We ran r2SCAN on Al-substituted PtGa (4 of 12 Ga sites) and found that its relative volume change upon formation from the pure elements is -11.7 %, its formation energy relative to the pure elements is -0.821 eV/atom and its decomposition energy (compound minus competing phases) is -0.00023 eV/atom. We ran r2SCAN on MnPtCu2 (I-4m2) and found that its E above hull is 44 meV/atom, its atomisation energy per atom is 4.51 eV atom⁻¹, its density of states at the Fermi level is 0.24 per eV per atom, its unrenormalised electronic heat capacity coefficient is 2.28 mJ/(mol K²), its density is 11.88 g/cc and its formation energy with SOC is -0.324 eV atom⁻¹. When SrLa2Mg3 (P4/mmm) is calculated with r2SCAN, the E above hull is 23 meV/atom, the atomisation energy per atom is 2.56 eV atom⁻¹, the density of states at the Fermi level is 0.84 per eV per atom, the unrenormalised electronic heat capacity coefficient is 11.82 mJ/(mol K²) and the density is 3.64 g/cc. When Cr9CoB6 (I4/m) is calculated with r2SCAN+DMFT at 600 K with a fixed double counting, the percentage of magnetic-ion-derived states at the poorer edge of the DMFT gap Eg, reported as 0 if Eg is zero or set by a wide band is 0.00 % and the electronic heat capacity coefficient by DMFT is 38.2 mJ/(mol K²). When Ba6Ru3O14 (P3) is calculated with r2SCAN, the E above hull is 99 meV/atom, the atomisation energy per atom is 5.22 eV atom⁻¹, the density of states at the Fermi level is 0.39 per eV per atom, the unrenormalised electronic heat capacity coefficient is 21.2 mJ/(mol K²) and the density is 5.44 g/cc. When Ce4Pu3O12 (P-1) is calculated with r2SCAN+U, the E above hull is 0.0 meV/atom, the density of states at the Fermi level is 1.20 per eV per atom, the unrenormalised electronic heat capacity coefficient is 53.8 mJ/(mol K²), the density is 8.37 g/cc and the DOS at the Fermi level (SOC included) is 1.15 per eV per atom. When Co8Pt3 (C2/m) is calculated with PBEsol+DMFT, the electronic specific-heat coefficient γ is 153.4 mJ/(mol K²). When Y5In2Bi (I4/mcm) is calculated with r2SCAN, the E above hull is 38 meV/atom, the atomisation energy per atom is 4.10 eV atom⁻¹, the density of states at the Fermi level is 0.69 per eV per atom, the unrenormalised electronic heat capacity coefficient is 13.04 mJ/(mol K²), the density is 6.28 g/cc and the formation energy with SOC is -0.630 eV atom⁻¹. We ran r2SCAN+rVV10 on Hg3SbBr (R-3c) and found that its E above hull is 109 meV/atom, its atomisation energy per atom is 1.40 eV atom⁻¹, its density of states at the Fermi level is 0.22 per eV per atom, its unrenormalised electronic heat capacity coefficient is 2.55 mJ/(mol K²), its density is 8.36 g/cc and its formation energy with SOC is -0.083 eV atom⁻¹. We ran PBEsol on Cu2InAlO4 (P2/m) and found that its lowest Γ-point phonon frequency excluding acoustic modes (imaginary reported as negative) is 53.83 cm^-1, its average linear thermal expansion coefficient at 300 K is 5.392 ppm/°C, its Grüneisen coefficient at a temperature of 300 K is 0.877, its Cp at 300 K is 154.32 J/(mol K) and its entropy at 298.15 K is 168.56 J/(mol K). We ran r2SCAN on TaIr2Cu (I4/mmm) and found that its E above hull is 44 meV/atom, its atomisation energy per atom is 7.02 eV atom⁻¹, its density of states at the Fermi level is 0.47 per eV per atom, its unrenormalised electronic heat capacity coefficient is 4.48 mJ/(mol K²), its density is 18.07 g/cc and its formation energy with SOC is -0.500 eV atom⁻¹. When NaRuS3 (R-3) is calculated with PBEsol+DMFT, the electronic specific-heat coefficient γ is 4.475 mJ/(mol K²). When LaRu (P63/mmc) is calculated with r2SCAN, the E above hull is 0.0 meV/atom, the atomisation energy per atom is 5.36 eV atom⁻¹, the density of states at the Fermi level is 0.46 per eV per atom, the unrenormalised electronic heat capacity coefficient is 2.20 mJ/(mol K²) and the density is 7.82 g/cc. We ran r2SCAN on CaLaAgF6 (P3) and found that its phonon contribution to the entropy (T = 50 K) is 29.7 J/(mol K), its phonon contribution to the entropy (T = 100 K) is 81.0 J/(mol K), its phonon contribution to the entropy (T = 200 K) is 182.7 J/(mol K), its phonon contribution to the entropy (T = 298 K) is 259.2 J/(mol K), its phonon contribution to the entropy (T = 600 K) is 406.8 J/(mol K) and its phonon contribution to the entropy (T = 1000 K) is 520.2 J/(mol K). When PdCu4 (I4/m) is calculated with r2SCAN, the E above hull is 13 meV/atom, the atomisation energy per atom is 4.00 eV atom⁻¹, the density of states at the Fermi level is 0.30 per eV per atom, the unrenormalised electronic heat capacity coefficient is 3.60 mJ/(mol K²) and the density is 9.82 g/cc. We ran r2SCAN on Sc2Fe3Ir (P63/mmc) and found that its E above hull is 40 meV/atom, its atomisation energy per atom is 5.30 eV atom⁻¹, its density of states at the Fermi level is 0.55 per eV per atom, its unrenormalised electronic heat capacity coefficient is 7.74 mJ/(mol K²), its density is 8.19 g/cc and its formation energy with SOC is -0.440 eV atom⁻¹. When ScZrCS (P63mc) is calculated with r2SCAN, the E above hull is 33 meV/atom, the atomisation energy per atom is 6.61 eV atom⁻¹, the density of states at the Fermi level is 0.39 per eV per atom, the unrenormalised electronic heat capacity coefficient is 3.72 mJ/(mol K²) and the density is 4.86 g/cc. We ran r2SCAN on MoPd2Au (R3m) and found that its E above hull is 39 meV/atom, its atomisation energy per atom is 4.36 eV atom⁻¹, its density of states at the Fermi level is 0.79 per eV per atom, its unrenormalised electronic heat capacity coefficient is 7.44 mJ/(mol K²), its density is 13.39 g/cc and its formation energy with SOC is -0.048 eV atom⁻¹. When ScTi2O5 (Cc) is calculated with r2SCAN+U, the phonon contribution to the entropy (T = 100 K) is 21.6 J/(mol K), the phonon contribution to the entropy (T = 200 K) is 76.8 J/(mol K), the phonon contribution to the entropy (T = 298 K) is 130.4 J/(mol K), the phonon contribution to the entropy (T = 600 K) is 248.8 J/(mol K) and the phonon contribution to the entropy (T = 1000 K) is 346.4 J/(mol K). We ran r2SCAN+rVV10 on amorphous Ge–Te–Se–S (28 at.% Ge, 45 at.% Te, 10 at.% Se and 17 at.% S) (remark: a learned potential made the glass) and found that its phonon contribution to the entropy at 300 K is 5.06 k_B per atom and its zero-point vibrational energy (ZPVE) is 26.7 meV/atom. We ran r2SCAN on LaMgRh (Pnma) and found that its E above hull is 0.0 meV/atom, its atomisation energy per atom is 4.31 eV atom⁻¹, its density of states at the Fermi level is 0.51 per eV per atom, its unrenormalised electronic heat capacity coefficient is 3.63 mJ/(mol K²) and its density is 6.53 g/cc. When TaNb2Ge2(100) (P4/mbm) (10.2-Å-thick slab) is calculated with PBEsol+DMFT, the electronic specific-heat coefficient γ is 5.430 mJ/(mol K²). When Cr3Ni12Cu (P4/mmm) is calculated with r2SCAN, the E above hull is 31 meV/atom, the atomisation energy per atom is 4.36 eV atom⁻¹, the density of states at the Fermi level is 1.01 per eV per atom, the unrenormalised electronic heat capacity coefficient is 38.2 mJ/(mol K²) and the density is 8.79 g/cc. We ran PBEsol+DMFT on NaCu4P3 (R-3m) and found that its electronic specific-heat coefficient γ is 7.880 mJ/(mol K²). When Nd3CuGeS7 (P63) is calculated with r2SCAN, the constant-volume heat capacity (Cv, 50 K) is 74 J/(mol K), the constant-volume heat capacity (Cv, 100 K) is 166 J/(mol K), the constant-volume heat capacity (Cv, 200 K) is 247 J/(mol K), the constant-volume heat capacity (Cv, 298 K) is 272 J/(mol K), the constant-volume heat capacity (Cv, 600 K) is 293 J/(mol K) and the constant-volume heat capacity (Cv, 1000 K) is 296 J/(mol K). We ran r2SCAN on Fe3Pd2 (P4/mmm) and found that its E above hull is 13 meV/atom, its atomisation energy per atom is 4.53 eV atom⁻¹, its density of states at the Fermi level is 0.63 per eV per atom, its unrenormalised electronic heat capacity coefficient is 7.40 mJ/(mol K²) and its density is 9.44 g/cc. As measured, NdPt (Pnma) has a formation enthalpy of -208.8 kJ/mol (direct synthesis calorimetry at 1477 K). When CrB-type NdPt is calculated with r2SCAN (remark: 4f levels left out), the E above hull is 6 meV/atom, the density of states at the Fermi level is 0.64 per eV per atom, the unrenormalised electronic heat capacity coefficient is 3.00 mJ/(mol K²), the density is 11.69 g/cc and the formation energy with SOC is -1.227 eV atom⁻¹. When ordered Mg0.75Zn0.25Se (P-43m) is calculated with r2SCAN+rVV10, the constant-volume heat capacity (Cv, 50 K) is 14.8 J/(mol K), the constant-volume heat capacity (Cv, 100 K) is 29.2 J/(mol K), the constant-volume heat capacity (Cv, 200 K) is 42.2 J/(mol K), the constant-volume heat capacity (Cv, 298 K) is 46.0 J/(mol K), the constant-volume heat capacity (Cv, 600 K) is 48.8 J/(mol K) and the constant-volume heat capacity (Cv, 1000 K) is 49.6 J/(mol K). When ScCu2Al2 (I4/mmm) is calculated with r2SCAN, the E above hull is 91 meV/atom, the atomisation energy per atom is 4.15 eV atom⁻¹, the density of states at the Fermi level is 0.47 per eV per atom, the unrenormalised electronic heat capacity coefficient is 5.60 mJ/(mol K²) and the density is 4.72 g/cc. When Ag2ZnSiO4 (Pc) (element: Ag) is calculated with r2SCAN, harmonic, the upper-to-lower edge frequency ratio of the lowest phonon band gap (r2SCAN, 1 if no gap) is 1.02, the zero-point energy (r2SCAN) is 64.1 meV/atom, the vibrational contribution to the entropy at 298 K using the r²SCAN functional is 212.8 J/(mol K), the average vibrational frequency of Ag (r2SCAN) is 75 cm^-1 and the Ag-sublattice mean force constant at the r2SCAN level is 51 N/m. When Hf3SiO8 (P-43m) is calculated with PBEsol, the lowest Γ-point phonon frequency excluding acoustic modes (imaginary reported as negative) is 92.82 cm^-1, the average linear thermal expansion coefficient at 300 K is 5.816 ppm/°C, the Grüneisen coefficient at a temperature of 300 K is 1.543, the Cp at 300 K is 214.2 J/(mol K) and the entropy at 298.15 K is 202.0 J/(mol K). When Ta5VAg2 (P-4m2) is calculated with PBEsol+DMFT, the electronic specific-heat coefficient γ is 60.216 mJ/(mol K²).